Calculated properties

When rock-salt HfN (at 6 GPa) is calculated with PET-OMAD-S (machine-learned potential), the average linear thermal expansion coefficient at room temperature is 6.626 ×10⁻⁶ K⁻¹, the thermodynamic Grüneisen parameter γth at room temperature is 1.824, the Cp (300 K) is 38.98 J/(mol K) and the S at 298.15 K is 43.22 J/(mol K). As measured, HfN (Fm-3m) at ambient pressure has a linear thermal expansion coefficient of 6.9 10⁻⁶/K (293 to 1373 K, porosity 3.1%), a heat capacity of 40.4 J/(mol K) and a standard entropy of 45 J/(mol K) (298 K). We ran GGA-PBE on clausthalite (PbSe) and found that its average linear thermal expansion coefficient at room temperature is 23.56 ×10⁻⁶ K⁻¹, its thermodynamic Grüneisen parameter γth at room temperature is 2.436, its Cp (300 K) is 51.78 J/(mol K) and its S at 298.15 K is 104.58 J/(mol K). As measured, it has a linear thermal expansion coefficient of 20 10⁻⁶/K (NaCl type), a Grüneisen parameter of 1.65 (NaCl type), a heat capacity of 50 J/(mol K) (rock salt, ceramic, 295 K, PPMS calorimetry) and a standard entropy of 102.5 J/(mol K) (298 K). When B2 RuZr is calculated with GGA-PBE, the average linear thermal expansion coefficient at room temperature is 6.996 ×10⁻⁶ K⁻¹, the thermodynamic Grüneisen parameter γth at room temperature is 1.691, the Cp (300 K) is 48.22 J/(mol K) and the S at 298.15 K is 65.18 J/(mol K). We ran PET-OMAD-S (machine-learned potential) on B1 CaSe (at 4 GPa) and found that its average linear thermal expansion coefficient at room temperature is 11.35 ×10⁻⁶ K⁻¹, its thermodynamic Grüneisen parameter γth at room temperature is 1.381, its Cp (300 K) is 47.74 J/(mol K) and its S at 298.15 K is 65.88 J/(mol K). When CaSe (B1, Fm-3m) at ambient pressure is measured, the heat capacity is 48.1 J/(mol K) (298.15 K). When CaSe (Fm-3m) at ambient pressure is measured, the standard entropy is 66.94 J/(mol K). When zinc-blende InSb (F-43m) is calculated with PET-OMAD-S (machine-learned potential), the average linear thermal expansion coefficient at room temperature is 0.135 ×10⁻⁶ K⁻¹, the thermodynamic Grüneisen parameter γth at room temperature is 0.016, the Cp (300 K) is 48.34 J/(mol K) and the S at 298.15 K is 87.68 J/(mol K). When it is measured, the linear thermal expansion coefficient is 4.9 10⁻⁶/K (zincblende, 300 K), the Grüneisen parameter is 0.5 (298 K), the heat capacity is 49.4 J/(mol K) (cubic, 300 K) and the standard entropy is 20.95 cal/(mol K) (298 K). When rock-salt ScN (Fm-3m) is calculated with PET-OMAD-S (machine-learned potential), the average linear thermal expansion coefficient at room temperature is 7.902 ×10⁻⁶ K⁻¹, the thermodynamic Grüneisen parameter γth at room temperature is 1.640, the Cp (300 K) is 37.84 J/(mol K) and the S at 298.15 K is 29.62 J/(mol K). Experimentally, it has a linear thermal expansion coefficient of 8.1 10⁻⁶/K (Debye-Scherrer X-ray diffraction), a heat capacity of 37 J/(mol K) and a standard entropy of 29.7 J/(mol K) (298.15 K). When AlB2-type MgB2 (P6/mmm) is calculated with GGA-PBEsol, the average linear thermal expansion coefficient at room temperature is 8.231 ×10⁻⁶ K⁻¹, the thermodynamic Grüneisen parameter γth at room temperature is 1.291, the Cp (300 K) is 49.26 J/(mol K) and the S at 298.15 K is 34.23 J/(mol K). In experiments on MgB2 (P6/mmm), the linear thermal expansion coefficient is 8.1 10⁻⁶/K, the heat capacity is 47.8 J/(mol K) (298 K) and the standard entropy is 8.6 cal/(mol K) (298 K). When rock-salt LaP is calculated with GGA-PBEsol, the average linear thermal expansion coefficient at room temperature is 8.833 ×10⁻⁶ K⁻¹, the thermodynamic Grüneisen parameter γth at room temperature is 1.406, the Cp (300 K) is 47.78 J/(mol K) and the S at 298.15 K is 67.18 J/(mol K). Experiment gives it a heat capacity of 44.36 J/(mol K) (single crystal, 300 K, relaxation calorimetry). We ran GGA-PBEsol on Ir3Ru (Pm-3m) and found that its average linear thermal expansion coefficient at room temperature is 6.224 ×10⁻⁶ K⁻¹, its thermodynamic Grüneisen parameter γth at room temperature is 2.445, its Cp (300 K) is 98.76 J/(mol K) and its S at 298.15 K is 133.88 J/(mol K). We ran LDA on ordered ScAs0.5P0.5 (P4/mmm) and found that its average linear thermal expansion coefficient at room temperature is 9.510 ×10⁻⁶ K⁻¹, its thermodynamic Grüneisen parameter γth at room temperature is 1.469, its Cp (300 K) is 45.54 J/(mol K) and its S at 298.15 K is 51.10 J/(mol K). We ran GGA-PBEsol on zinc-blende BeS (F-43m) and found that its average linear thermal expansion coefficient at room temperature is 5.790 ×10⁻⁶ K⁻¹, its thermodynamic Grüneisen parameter γth at room temperature is 0.800, its Cp (300 K) is 36.14 J/(mol K) and its S at 298.15 K is 30.12 J/(mol K). As measured, it has a heat capacity of 34 J/(mol K) (298 K) and a standard entropy of 34 J/(mol K) (cubic). We ran GGA-PBEsol on ordered SrSe0.5S0.5 (P4/mmm) and found that its average linear thermal expansion coefficient at room temperature is 14.27 ×10⁻⁶ K⁻¹, its thermodynamic Grüneisen parameter γth at room temperature is 1.489, its Cp (300 K) is 48.90 J/(mol K) and its S at 298.15 K is 74.92 J/(mol K). When ClNa is calculated with GGA-PBE, the average linear thermal expansion coefficient at room temperature is 41.83 ×10⁻⁶ K⁻¹, the thermodynamic Grüneisen parameter γth at room temperature is 1.726, the Cp (300 K) is 51.16 J/(mol K) and the S at 298.15 K is 74.32 J/(mol K). Experiment gives ClNa (Fm-3m) a linear thermal expansion coefficient of 40.5 10⁻⁶/K (ClNa type, 300 K), a Grüneisen parameter of 1.58, a heat capacity of 50.51 J/(mol K) (298 K) and a standard entropy of 72.38 J/(mol K) (298 K). When Sb4Sc3Y (Pm-3m) is calculated with GGA-PBEsol, the average linear thermal expansion coefficient at room temperature is 11.11 ×10⁻⁶ K⁻¹, the thermodynamic Grüneisen parameter γth at room temperature is 1.490, the Cp (300 K) is 193.52 J/(mol K) and the S at 298.15 K is 291.20 J/(mol K). We ran PET-OMAD-S (machine-learned potential) on CdO (Fm-3m) and found that its average linear thermal expansion coefficient at room temperature is 12.96 ×10⁻⁶ K⁻¹, its thermodynamic Grüneisen parameter γth at room temperature is 1.878, its Cp (300 K) is 45.72 J/(mol K) and its S at 298.15 K is 57.68 J/(mol K). As measured, it has a linear thermal expansion coefficient of 14.33 10⁻⁶/K (305 to 1005 K), a heat capacity of 43.43 J/(mol K) (B1, 298 K) and a standard entropy of 54.8 J/(mol K) (monteponite, 298.15 K). We ran GGA-PBEsol on NTi and found that its average linear thermal expansion coefficient at room temperature is 6.525 ×10⁻⁶ K⁻¹, its thermodynamic Grüneisen parameter γth at room temperature is 1.786, its Cp (300 K) is 37.22 J/(mol K) and its S at 298.15 K is 29.38 J/(mol K). Experiment gives it a linear thermal expansion coefficient of 9.3 10⁻⁶/K (293 to 1273 K), a heat capacity of 8.9 cal/(mol K) (298 K) and a standard entropy of 7.24 cal/(mol K) (298 K, nonstoichiometric compound).